Calculated properties

B20 CoSi (P213), at 1.5 gigapascals; DFT (PBEsol); lowest optical phonon at the zone centre (negative if imaginary): 206.4 cm⁻¹; mean linear thermal expansion coefficient at 300 K: 7.973 10⁻⁶/K; mean Grüneisen parameter at 300 K: 1.797; heat capacity at constant pressure at 300 K: 42.50 J/(mol K); entropy at 298.15 K: 39.70 J/(mol K) [measured: CoSi (P213) at ambient pressure: linear thermal expansion coefficient 11.1 10⁻⁶/K (293 to 1073 K), heat capacity 43.6 J/(mol K) (298 K), standard entropy 10.3 cal/(mol K) (single crystal, 298 K)]
tetragonal ordered InP0.75Sb0.25 (I-42m); DFT (PBEsol); lowest optical phonon at the zone centre (negative if imaginary): 53.09 cm⁻¹; mean linear thermal expansion coefficient at 300 K: 4.245 10⁻⁶/K; mean Grüneisen parameter at 300 K: 0.539; heat capacity at constant pressure at 300 K: 46.26 J/(mol K); entropy at 298.15 K: 71.32 J/(mol K)
Ga4P3As (P-4m2); PET-OMAD-S (machine-learned potential); lowest optical phonon at the zone centre (negative if imaginary): 71.57 cm⁻¹; mean linear thermal expansion coefficient at 300 K: 5.383 10⁻⁶/K; mean Grüneisen parameter at 300 K: 0.673; heat capacity at constant pressure at 300 K: 179.12 J/(mol K); entropy at 298.15 K: 229.12 J/(mol K)
AlB2-type VB2 (P6/mmm); DFT (PBEsol); lowest optical phonon at the zone centre (negative if imaginary): 486.0 cm⁻¹; mean linear thermal expansion coefficient at 300 K: 5.377 10⁻⁶/K; thermal expansion coefficient across the c axis at 300 K: 3.418 10⁻⁶/K; thermal expansion coefficient along the c axis at 300 K: 9.293 10⁻⁶/K; mean Grüneisen parameter at 300 K: 1.463; heat capacity at constant pressure at 300 K: 45.57 J/(mol K) [measured: linear thermal expansion coefficient 7.6 10⁻⁶/K, linear thermal expansion coefficient 4.7 10⁻⁶/K (in the basal plane, 300 K, high-temperature X-ray powder diffraction), heat capacity 47 J/(mol K) (298.15 K)]
half-Heusler TaRuSb; DFT (PBEsol); lowest optical phonon at the zone centre (negative if imaginary): 163.5 cm⁻¹; mean linear thermal expansion coefficient at 300 K: 5.656 10⁻⁶/K; mean Grüneisen parameter at 300 K: 1.624; heat capacity at constant pressure at 300 K: 70.98 J/(mol K); entropy at 298.15 K: 96.72 J/(mol K)